Simulation summary

BLYP predicts that a (11-20) slab of Nb4NiInC2 in No. 187 (4.7 Å thin film) has a work function φ of 3.28 eV. optPBE-vdW predicts that a 2D form of LuHCl in No. 166 (N = 3 layers) has a work function φ of 3.35 eV. DFT-r2SCAN predicts that a (0001) slab of TaRh3 in No. 166 (11.0 Å thin film) has a work function φ of 4.90 eV. DFT-r2SCAN gives a (211) slab of YPt2Si in No. 62 a work function φ of 4.14 eV. r2SCAN+rVV10 predicts that a (0001) slab of Ti3O in No. 163 has a work function φ of 4.67 eV. DFT-r2SCAN gives a (110) slab of Ta4Mn in No. 87 (5.1 Å thin film) a work function φ of 4.26 eV. DFT-r2SCAN gives a (001) slab of LaMg3Ga2 in No. 12 a work function φ of 2.87 eV. DFT-r2SCAN predicts that the (0001) surface of Ba2C6F3 in P-3m1 has a work function φ of 2.14 eV. DFT-r2SCAN gives the (10-10) surface of Ba5Cr5O14 in P-3m1 (ending in Ba2CrO2 over O) a work function φ of 3.02 eV. DFT-r2SCAN predicts that the (201) surface of Cu5Au4Al in P-1 has a work function φ of 4.93 eV. r2SCAN+rVV10 predicts that a (100) slab of HgSn3SbAs in No. 11 has a work function φ of 4.36 eV. DFT-r2SCAN gives the (331) surface of Ta2WTc in Fm-3m a work function φ of 4.36 eV. WC predicts that a (110) slab of Co4PdAl5 in No. 123 (7.9 Å thin film) has a work function φ of 4.75 eV. DFT-r2SCAN gives a (310) slab of SnGe in No. 12 a work function φ of 4.34 eV. DFT-r2SCAN predicts that a (111) slab of Mn3Al in No. 139 has a work function φ of 4.24 eV. DFT-r2SCAN gives a (111) slab of Ta3Ni2Si in No. 227 (3 Ni termination above 3 Ta) a work function φ of 4.59 eV. N12 predicts that a (001) film of HfIn2 (about 13 Å thick, with Ga for the outermost In) has a work function φ of 3.64 eV. DFT-r2SCAN predicts that a (110) slab of Y2Fe3Si5 in No. 128 (a half-occupied layer of Y termination above Si) has a work function φ of 3.66 eV. DFT-r2SCAN gives the (010) surface of TmNiGa4 in Cmcm (ending in 2 Ga over Ga) a work function φ of 4.16 eV. DFT-r2SCAN gives a (0001) slab of CaZnGe in No. 194 (Ca termination above ZnGe) a work function φ of 3.16 eV. DFT-r2SCAN gives a (110) slab of HfTiN in No. 65 (a half-occupied layer of Ti termination above N) a work function φ of 3.35 eV. DFT-r2SCAN predicts that the (001) surface of NbGeAs in P4/nmm has a work function φ of 5.21 eV. DFT-r2SCAN gives a (0001) slab of hcp Tm a work function φ of 3.40 eV. In experiments on Tm (P63/mmc), the work function is 3.1 eV (polycrystal, experimental value quoted from Rare Earth Metals and Alloys). DFT-r2SCAN predicts that a (001) slab of U2Mn2C3 in No. 12 has a work function φ of 3.38 eV.